DFT results

Rb2PtC2 (P-3m1) was studied in r2SCAN+rVV10, where its volume equals 25.6 Å³/atom. In the lab, it shows a volume of 26.08 Å³/atom (diffraction).